* Pd3Ca2O8 (space group No. 12): r2SCAN ion-clamped dielectric constant 6.23, ionic dielectric constant 4.39, index of refraction (n) 2.50, refractive index anisotropy (Δn) 0.621, reflectance in the transparent region below the gap 0.183, clamped-ion polarisability 25.1 Å³ per formula unit
* CoF3 (space group No. 140): r2SCAN+U and HSE06 (remark: has imaginary modes) ion-clamped dielectric constant 2.73, index of refraction (n) 1.65, refractive index anisotropy (Δn) 0.032, reflectance in the transparent region below the gap 0.061, clamped-ion polarisability 4.83 Å³ per formula unit, highest polar longitudinal optical phonon frequency 706 cm-1; vs expt.: CoF3 (R-3c): refractive index = 1.726 (at 589 nm, greatest principal value)
* CoB2S4O16 (space group P21/c): HSE06 ion-clamped dielectric constant 2.46, index of refraction (n) 1.57, refractive index anisotropy (Δn) 0.036, reflectance in the transparent region below the gap 0.049, clamped-ion polarisability 21.2 Å³ per formula unit
* ZnCdO2 (space group No. 31): HSE06 ion-clamped dielectric constant 4.37, index of refraction (n) 2.09, refractive index anisotropy (Δn) 0.044, reflectance in the transparent region below the gap 0.124, clamped-ion polarisability 6.96 Å³ per formula unit
* SrCa3S4 (space group Cmmm): r2SCAN ion-clamped dielectric constant 4.51, ionic dielectric constant 6.54, index of refraction (n) 2.12, refractive index anisotropy (Δn) 0.001, reflectance in the transparent region below the gap 0.129, clamped-ion polarisability 24.9 Å³ per formula unit
* Ba3PN (space group No. 194): HSE06 ion-clamped dielectric constant 8.04, index of refraction (n) 2.84, refractive index anisotropy (Δn) 0.088, reflectance in the transparent region below the gap 0.229, clamped-ion polarisability 24.2 Å³ per formula unit
* cristobalite-like BPO4: HSE06 ion-clamped dielectric constant 2.49, index of refraction (n) 1.58, refractive index anisotropy (Δn) 0.006, reflectance in the transparent region below the gap 0.050, clamped-ion polarisability 4.99 Å³ per formula unit; vs expt.: electronic permittivity = 2.7 (tetragonal I-4, single crystal, in the basal plane, 300 K, FTIR reflectivity), refractive index = 1.597 (high-cristobalite type, at 589 nm, mean index), size of the birefringence = 0.0056 (at 589 nm)
* Nb6MnK2Cl18 (space group No. 148): HSE06 ion-clamped dielectric constant 4.41, index of refraction (n) 2.10, refractive index anisotropy (Δn) 0.007, reflectance in the transparent region below the gap 0.126, clamped-ion polarisability 79.2 Å³ per formula unit